Calculated properties

## Ge4Hf4ScTa (space group #83)
r²SCAN results
field gradient Vzz (Sc): -0.04 ×10²¹ V/m²
field gradient Vzz (Hf): -4.10 ×10²¹ V/m²
field gradient's asymmetry (Hf): 0.53
quadrupole coupling size (Hf): 334 MHz
highest NQR line (Hf): 69.5 MHz
field gradient Vzz (Ta): -2.83 ×10²¹ V/m²

## CuNbPtRh (space group #119)
r²SCAN results
shear modulus: 94.9 GPa
Young's modulus: 252 GPa
Poisson ratio: 0.33
density: 13 g/cm³
hydrostatic bulk modulus: 243 GPa
universal anisotropy index: 0.87

## zinc orthostannate (space group #91), Zn-on-Sn antisite
HSE06 results
transition level above valence band (-1/-2): 1.49 eV
transition level below conduction band (-1/-2): 1.83 eV

## CaCl8Na2Np (space group #10)
r2SCAN+U results
calculated band gap: 2.01 eV

## GaSnZr4 (space group #124)
r²SCAN results
states at Fermi level with spin-orbit coupling: 0.79 per eV per atom

## samarium manganite (space group #62)
r2SCAN+U results
elastic constant (C11): 190 GPa
elastic constant (C12): 142 GPa
elastic constant (C13): 110 GPa
elastic constant (C22): 301 GPa
elastic constant (C23): 133 GPa
elastic constant (C33): 262 GPa

## Cmcm ZrSi(010) on I4/mmm SnF4(001)
r2SCAN+rVV10 results
remark: this method failed a lab check: work of separation
work of separation: 0.38 J/m²

## PbSSeSn (space group #10), -1.5% uniaxial strain along [100]
PET-OMat-S (machine-learned potential) results
lowest optical phonon at the zone centre (negative if imaginary): -64.60 cm⁻¹

## LiBa2UTe5 (space group Cmc21)
r2SCAN+rVV10 results
remark: One compound that might be among its lowest competing phases, BaUTe4 (from the Materials Project, space group C2/m, with 12 atoms in its primitive cell), went uncalculated, so the energy above the hull may be too low
energy above hull: 66 meV/atom

## V2B3(010) [Cmcm] contact to CdSe(10-10) [P63mc]
r2SCAN+rVV10 with HSE06 band edges results
remark: this method failed a lab check: a barrier's change between two metals on one substrate
electron barrier: -0.16 eV
hole barrier: 1.62 eV

## HgMgTe2 (space group #122)
r2SCAN+rVV10 results
nearest neighbours (Mg–Te): 2.78 Å
nearest neighbours (Hg–Te): 2.83 Å

## K2O5Se2 (space group #1)
r2SCAN shifted to the HSE06 gap results
onset of direct absorption at 1 per μm: 5.17 eV
calculated onset above band gap: 0.30 eV
onset of direct absorption at 10 per μm: 5.19 eV
direct absorption at 589 nm: 0.00 per μm
efficiency of an ideal solar cell 0.5 μm thick by direct absorption: 0.0 %

## Ca3Ni4Si4N3 (space group I4/mmm)
r²SCAN results
permittivity at 633 nm (ε1): 2.1
permittivity at 633 nm (ε2): 6.9

## SrCuScSe3 (space group Pnma)
r²SCAN results
electron mass (along b): 0.39 m_e
electron mass (along a): 1.2 m_e
electron mass (along c): 4.3 m_e

## Al4As3InN2 (space group #119)
r²SCAN results
bulk modulus: 100 GPa

## GaRh4Sb3Sr2 (space group #115)
r²SCAN results
bulk modulus: 105 GPa

## CaIn2LaRh4 (space group #187)
r²SCAN results
quadrupole coupling size (La): 8.05 MHz
highest NQR line (La): 1.73 MHz
field gradient Vzz (In): 16.7 ×10²¹ V/m²
field gradient's asymmetry (In): 0.00
quadrupole coupling size (In): 311 MHz
highest NQR line (In): 51.8 MHz

## Ba2Br6CsTl (space group #146)
PET-OMat-S (machine-learned potential) results
shear modulus (Hill average): 4.63 GPa
Young's modulus (Hill average): 12.51 GPa
elastic constant C11: 21.07 GPa
elastic constant C12: 12.48 GPa
elastic constant C13: 11.34 GPa
elastic constant C33: 15.69 GPa

## CuF8InLi2 (space group #65)
r²SCAN results
net magnetic moment: 0.00 μB per atom

## BaBi2F12 (space group #2)
HSE06 results
electronic permittivity: 2.43
refractive index: 1.56
birefringence: 0.032
reflectance below the gap: 0.048
electronic polarisability: 16.6 Å³ per formula unit

## BaSi4O9 (space group P321)
an optimally tuned hybrid with spin-orbit coupling results
calculated band gap: 8.21 eV

## AlPt6Zn (space group #123)
r²SCAN results
mean Bader basin volume (Pt): 17.2 Å³
mean Bader basin volume (Zn): 9.8 Å³
mean Bader basin volume (Al): 4.9 Å³

## C14H14N2O6Sn (space group #15)
r2SCAN + SOC results
r2SCAN gap with the coupling: 3.39 eV

## Ba2TiNbO6 (space group Fm-3m), Cd substituting for Ti, 1 in 4
PBEsol+DMFT results
largest lasting moment of a d shell in the paramagnet: 0.134 μB
largest instantaneous moment of a d shell: 1.419 μB

## RbKCd2P2 (space group P-3m1)
r2SCAN+rVV10 results
electron density of states mass: 0.11 m_e
effective density of conduction states at 300 K: 9.4e+17 per cm³
distance to the next conduction band: 0.54 eV
hole mass: 0.41 m_e
hole density of states mass: 1.1 m_e
effective density of valence states at 300 K: 2.7e+19 per cm³

## wurtzite GaAs (space group P63mc), +1.5% biaxial strain in the (11-20) plane
PBEsol results
lowest optical phonon at the zone centre (negative if imaginary): 54.97 cm⁻¹

## Ba2As6O11 (space group P-1)
r²SCAN results
electrons per atom (filled shells, Ba 5p): 5.9
band centre from the valence band top (filled shells, Ba 5p): -10.84 eV
electrons per atom (filled shells, As 4s): 1.3
band centre from the valence band top (filled shells, As 4s): -7.00 eV
electrons per atom (filled shells, As 4p): 1.8
band centre from the valence band top (filled shells, As 4p): -3.86 eV

## PtSi2Zr (space group #63)
PBEsol results
volume: 16.2 Å³ per atom

## Co2SSe2 (space group #166), on the lattice of Mn2SSe2
PBEsol+DMFT results
largest lasting moment of a d shell in the paramagnet: 0.199 μB
largest instantaneous moment of a d shell: 1.383 μB
mass enhancement of the quasiparticles: 1.322

## ScRh4Al3 (space group P4/mmm)
r²SCAN results
field gradient Vzz (Sc): 0.38 ×10²¹ V/m²
field gradient's asymmetry (Sc): 0.00
quadrupole coupling size (Sc): 2.01 MHz
highest NQR line (Sc): 0.430 MHz
field gradient Vzz (Rh): -2.47 ×10²¹ V/m²
field gradient's asymmetry (Rh): 0.90

## spinel manganese ferrite, start: r²SCAN
G₀W₀@r2SCAN results
band gap by G0W0 from r2SCAN: 1.29 eV
least direct gap within one spin by G0W0 from r2SCAN: 1.29 eV
splitting of the conduction edge between the spins by G0W0 from r2SCAN: 2.10 eV
splitting of the valence edge between the spins by G0W0 from r2SCAN: 0.57 eV
experiment: MnFe2O4 (Fd-3m): optical gap 1.5 eV (nanostructure, 6 nm, diffuse reflectance)

## Ga6RhTi5 (space group #71)
r²SCAN results
width of hyperbolic range: 0.00 eV
mean interband ε2 from 800 to 2500 nm: 41